First-principles data

r2SCAN run on Co5PtPdNi3 (Amm2) finished: volume per atom = 12 Å^3/atom
r2SCAN run on F6Na2PbSr (R3) finished: E_above_hull = 58 meV/atom, cohesion energy = 4.37 eV per atom, ρ_calc = 4.83 g/cc, ΔHf (incl. SOC) = -3.126 eV per atom
r2SCAN+rVV10 run on AgSTl (P4/nmm) finished: cell parameter a = 4.159 Å, lattice constant c = 8.037 Å, ρ_calc = 8.227 g/cc, average distance from each atom to its closest neighbor = 2.831 Å
r2SCAN+rVV10 run on C30H22Co2N4O10 (P-1) finished: Pugh's ratio B/G = 2.35, longitudinal elastic wave velocity (vl) = 4.17 km/s, shear sound velocity = 2.17 km/s, mean sound velocity vm = 2.43 km/s, TD = 342 K, glass limit of κ_lat = 1.1 W/m·K
r2SCAN+rVV10 run on AlO3Sb (R-3) finished: formation energy = -2.4 eV per atom
HSE06 run on CuSe2Y (C2/m), V_Se defect, site 4i at 0.38 0 0.71 (remark: further charges may be stable) finished: (2+/0) thermodynamic transition level above the valence band edge = 0.81 eV, (2+/0) thermodynamic transition level below the conduction band edge = 1.16 eV
r2SCAN run on Ge2HoRh (Immm) finished: imaginary part of the interband dielectric function averaged over 800–2500 nm = 26.3, average 700–1350 nm optical absorption per particle volume for a small spherical nanoparticle in water = 6.6 μm² per μm³, average 400–700 nm optical absorption per particle volume for a small spherical nanoparticle in water = 13.8 μm² per μm³
r2SCAN run on La6Au5In (Immm) finished: volume per atom = 27 Å^3/atom
r2SCAN run on Cu2O2S2Sr2Zn (I4/mmm) finished: highest phonon frequency ω_max = 633 cm^-1, highest LO phonon frequency at Γ = 566 cm^-1, average phonon wavenumber = 197 cm^-1, ΘD from the first moment of the phonon DOS = 379 K, largest phonon band gap = 0 cm^-1, zero-point energy (ZPE) = 36.7 meV/atom
r2SCAN run on BaGe (Cmcm) finished: volume per atom = 33 Å^3/atom [experimental value: volume 32.45 Å³/atom (diffraction)]
LDA run on MnPdSi2Y, slab cut parallel to the (100) plane, about 8 Å thick, with Fe for the outermost Mn (remark: doubtful: the run may have ended in a false, metastable or unconverged electronic or spin state) finished: average DOS within approximately ±0.2 eV of the Fermi level = 0.896 states/eV per atom, electron spin polarization in an energy window around EF = -27.62 %, largest on-site spin moment = 1.964 Bohr magnetons
PBEsol run on BaSnWO6 (P312) finished: arithmetic mean of the Voigt and Reuss shear moduli = 34.79 GPa, Young's modulus E in the Hill approximation = 92.13 GPa, C11 = 193.2 GPa, C12 = 105.2 GPa, C13 = 48.90 GPa
r2SCAN run on Ru2Sb2Y (I4/mmm) finished: plasma frequency = 3.77 eV, rms Fermi velocity ⟨v_F²⟩^(1/2) = 4.95 ×10⁵ m/s, product of resistivity and mean free path = 19.7 ×10⁻¹⁶ Ω m², plasma frequency along the direction where it is lowest = 3.04 eV, largest principal plasma frequency = 4.90 eV, ρ0λ along the best axis = 12.8 ×10⁻¹⁶ Ω m²
r2SCAN run on HfO2 (hafnium oxide) (C2/m) finished: cohesive energy per atom with spin-orbit coupling (SOC) = 7.62 eV per atom [experimental value: HfO2 (phase not stated): cohesive energy 7.815 eV per atom (heats of formation)]
PBEsol run on AsGdOZn (R-3m) finished: ρ_calc = 7.498 g/cc, average distance from each atom to its closest neighbor = 2.342 Å, cell parameter a = 3.950 Å, lattice constant c = 30.83 Å, Gd-site bond length averaged over the 4 nearest neighbours = 2.322 Å
r2SCAN+rVV10 shifted to the HSE06 gap run on Br3Ce2O (C2/m) finished: calculated absorption onset relative to the band gap = 0.29 eV, direct absorption onset at α = 10 μm⁻¹ = 1.59 eV, α at 589 nm (direct transitions only) = 7.0 per μm, ideal PCE at 0.5 μm absorber thickness (direct transitions only) = 24.0 %
r2SCAN+rVV10 run on S4Se2TiW2 (P3m1) finished: volume-normalised absorption cross-section of a small spherical particle in water over 400–700 nm = 4.3 μm²/μm³, volume-normalised absorption cross-section of a small spherical particle in water over 700–1350 nm = 2.3 μm²/μm³
r2SCAN+rVV10 run on Hg2NBr (bromide of Millon's base) (P6_3/mmc) finished: m*_DOS (electrons) = 0.29 m_e, Nc at 300 K = 3.9e+18 per cm³, splitting between the lowest and second-lowest conduction bands = 1.60 eV, hole effective mass mp* = 0.95 m_e, hole density-of-states effective mass = 2.5 m_e, valence band effective density of states Nv at 300 K = 1e+20 per cm³
HSE06 run on Ca4GeS3Te2 (C2) finished: calculated band-gap energy = 2.5 eV
r2SCAN run on MnRuTa6 (I4/mmm) finished: unscreened intraband plasma energy = 5.65 eV, unscreened plasma energy (minimum over polarisation directions) = 4.14 eV, lowest plasmon energy = 22.11 eV, −ε1/ε2 at 633 nm = 0.00, solar absorptance αs (opaque) = 38 %, luminous transmittance T_lum for a 10 nm thin film = 19 %
r2SCAN run on GeIr4La2Sb3 (P-4m2) finished: formation energy = -0.8 eV per atom
r2SCAN run on Ge4MgO16Zn7 (P2) finished: bulk modulus = 185 GPa
r2SCAN run on Ca6Pd3Au (P21/m) finished: formation energy = -0.6 eV per atom
r2SCAN+rVV10 run on Sn2Sb2Te5 (P-3m1) finished: ρ_calc = 6.39 g/cc, formation energy ΔEcp relative to the most competing phases = 2 meV/atom, cohesion energy = 2.98 eV per atom